DFT results

According to r2SCAN meta-GGA, CaY2Sn2 (space group P4/mbm) has a DOS at EF of 0.39 per eV per atom.
According to r2SCAN meta-GGA, ZnPtF6 (space group R-3) (at 600 K) has a phonon frequency at 50% of cumulative κ_lat (grain size 100 nm) of 61 cm-1 and a phonon frequency at 90% of cumulative κ_lat (grain size 100 nm) of 154 cm-1.
When unstrained Sc2Si2O7 (C2/m) is measured, the volume is 11.47 Å³/atom (diffraction). According to r2SCAN meta-GGA, thortveitite (scandium pyrosilicate) (-0.5% uniaxial strain along [001]) has a V/N of 11.5 A^3/atom.
According to r2SCAN meta-GGA, La1 Rh1 Y2 (space group Cmcm, #63) has a ρ × λ (worst axis) of 31.3 ×10⁻¹⁶ Ω m² and a spin polarization of the current of -15 %.
Experiment gives ZnS (hexagonal, P63mc) a linear thermal expansion coefficient of 6.5 10⁻⁶/K (in the basal plane). Experiment gives ZnS (wurtzite, P63mc) a linear thermal expansion coefficient of 4.4 10⁻⁶/K (along c, 298 K). According to r2SCAN meta-GGA, 4H-ZnS (space group P63mc) has an αa (300 K) of 7.4 ×10⁻⁶ K⁻¹, an αb (300 K) of 7.4 ×10⁻⁶ K⁻¹ and a c-axis CTE at 300 K of 6.9 ×10⁻⁶ K⁻¹.
According to r2SCAN+U, Mo1 O8 P2 Pb1 (space group C2/c, #15) has a Curie–Weiss temperature of 694 K.
At the r2SCAN meta-GGA level, Li1 P5 (space group Pna2_1, #33) shows a 3p orbital population per P atom (occupied states) of 3.4 and an occupied P 3p band centre relative to the VBM of -3.73 eV.
According to r2SCAN+D3(BJ), C4H8N10O8 (space group P-1, #2) (+0.8% biaxial strain in the (010) plane) (remark: doubtful) has an electron effective mass of 4.37 m_0.
At the HSE06 hybrid DFT level, Mg on Si's site next to interstitial F in 4H-SiC (space group P63mc) (remark: shallow levels aren't counted) shows a highest stable charge state q_max of 1 e and a minimum stable charge of -3 e.
According to r2SCAN meta-GGA, Pt3 Sc5 (space group P6_3/mcm, #193) has an average Sc Bader charge of 1.45 e and an average Pt Bader charge of -2.37 e.
At the r2SCAN meta-GGA level, F6 Ir1 Na1 Tl2 (space group Fm-3m, #225) shows a convex hull distance ΔE_hull of 0.0 meV per atom, a cohesive energy Ec of 3.84 eV per atom, a volumetric mass density of 7.93 g/cc and an E_form (SOC) of -2.049 eV per atom.
According to r2SCAN+rVV10, Bi3 Se4 (space group R-3m, #166) has an avg. Im ε_inter for λ from 800 to 2500 nm of 16.
At the HSE12 level, Cs2CaGeCl6 (space group Fm-3m) shows a calculated bandgap of 5.06 eV.
According to r2SCAN meta-GGA, Cu1 Nb1 Ni1 Ru1 (space group Pmmm, #47) (remark: metallic, and in good metals electrons carry most of the heat) has a carrier thermal conductivity at 300 K according to the Wiedemann–Franz law of 58 W m⁻¹ K⁻¹, a K/μ of 2.25, a P-wave velocity VP of 6.06 km s⁻¹, a transverse speed of sound of 3.20 km s⁻¹, an average sound velocity of 3.58 km s⁻¹, a Debye temp. of 451 K and a minimum phonon thermal conductivity of 1.2 W m⁻¹ K⁻¹.
At the r2SCAN with HSE06 band edges level, Sc on an a-HfSiO4 substrate (remark: a learned potential made the glass; doubtful) shows a p-type SBH of 5.20 eV.
At the r2SCAN meta-GGA level, CaTaIr2 (space group P4/mmm) shows a ΔEf of -0.56 eV per atom.
At the r2SCAN meta-GGA level, Au6 Cr1 Zn1 (space group P4/mmm, #123) shows an average Cr Bader charge of 1.00 e, an average Au Bader charge of -0.28 e and an average Zn Bader charge of 0.69 e.
At the r2SCAN meta-GGA level, Cu1 Mg8 Pd2 (space group C2/m, #12) shows a lightness in the CIE L*a*b* color space of 91, an a* coordinate in CIELAB color space of -2, a color parameter b* of 6 and a CIELAB chroma of 6.
When LiSrAlF6 (P-31c) is measured, the refractive index is 1.41 (single crystal, Cr-doped). At the HSE06 hybrid DFT level, lithium strontium hexafluoroaluminate (LiSAF) shows a high-frequency dielectric constant ε∞ of 1.93, a refr. index of 1.39, a birefringence Δn of 0.007, a sub-gap reflectivity R of 0.027 and an electronic polarizability volume of 6.45 Å³ per formula unit.
According to r2SCAN meta-GGA, Cu2CdSiSe2S2 (space group Fmm2) (remark: without LO-TO splitting) has a highest Γ-point phonon frequency of 463 cm-1.
According to r2SCAN meta-GGA, CaAs2P (space group P-1) has an elastic stiffness constant C44 of 37.3 GPa, an elastic stiffness constant C55 of 23.8 GPa, an elastic stiffness constant C66 of 30.4 GPa, an elastic stiffness constant C14 of 13.2 GPa, an elastic stiffness constant C15 of -13.5 GPa and an elastic stiffness constant C16 of 4.9 GPa.
According to HSE06 hybrid DFT, Ag1 Cl6 Li1 Sn1 (space group P-31c, #163) has a calculated smallest direct gap of 2.96 eV, a calculated fundamental gap including spin–orbit effects of 2.94 eV and a calculated lowest direct energy gap with spin–orbit effects of 2.94 eV.
At the r2SCAN meta-GGA level, Sc2Co5B4 (space group Fmmm) shows a volumetric mass density of 6.25 g/cc, a decomposition energy (negative if stable) of 32 meV per atom, a cohesive energy Ec of 5.61 eV per atom and a Fermi-level density of states of 0.38 per eV per atom.
According to r2SCAN meta-GGA, Ga8 Ni6 Si1 (space group R-3, #148) has a σ_abs/V for a small spherical nanoparticle in water at λ = 400–700 nm of 15 μm²/μm³ and a σ_abs/V for a small spherical nanoparticle in water at λ = 700–1350 nm of 6.8 μm²/μm³.
According to r2SCAN meta-GGA, Hf4SnPbAs6 (space group I-42m) (-0.8% biaxial strain in the (100) plane) has a min. optical phonon freq. at Γ (imag. as negative) of 45.10 cm-1.
At the r2SCAN+rVV10 level, Ba2 Ce1 Cu2 Se5 (space group C2/m, #12) shows a modulus of the copper nuclear quadrupole coupling e²Qq/h of 7.14 MHz and a position of the highest-frequency peak in the copper NQR spectrum of 3.57 MHz.
According to SOGGA, Zn incorporated on the Cu sublattice in Ag2 Co1 Cu1 (space group Pmm2, #25) (1 in 8) (remark: doubtful: it includes the strain energy of another functional's geometry) has a substitution energy E_sub of -0.29 eV.
At the r2SCAN meta-GGA level, As2 Ba2 Mn3 O2 (space group I4/mmm, #139) shows a mean phonon frequency ⟨ω⟩ for Ba atoms of 102 cm-1, a mean phonon frequency ⟨ω⟩ for Mn atoms of 174 cm-1, a mean phonon frequency ⟨ω⟩ for As atoms of 152 cm-1 and a mean phonon frequency ⟨ω⟩ for O atoms of 292 cm-1.
According to r2SCAN meta-GGA, MgCo6Ge6 (space group Immm) has an Im ε_inter at ħω = 0.5 eV of 27, an Im ε_inter at ħω = 0.75 eV of 16, an Im ε_inter at ħω = 1 eV of 19, an Im ε_inter at ħω = 1.25 eV of 24, an Im ε_inter at ħω = 1.5 eV of 19 and an Im ε_inter at ħω = 2 eV of 13.
According to r2SCAN meta-GGA, Ce1 Gd1 O2 S1 (space group P3m1, #156) has a conduction-band effective mass parallel to the ab plane of 4.2 m_0 and a me* along c of 4.2 m_0.
At the HSE06 hybrid DFT level, Al2 O4 V1 (space group Imma, #74) shows a calculated smallest direct gap of 2.80 eV, a volumetric mass density of 4.20 g/cc and a decomposition energy (negative if stable) of 36 meV per atom.
According to r2SCAN+rVV10, C15H13NO (space group Cc, #9) has a K/μ of 2.15, a P-wave velocity VP of 3.85 km s⁻¹, a transverse speed of sound of 2.06 km s⁻¹, an average sound velocity of 2.30 km s⁻¹, a Debye temp. of 331 K and a minimum phonon thermal conductivity of 1.0 W m⁻¹ K⁻¹.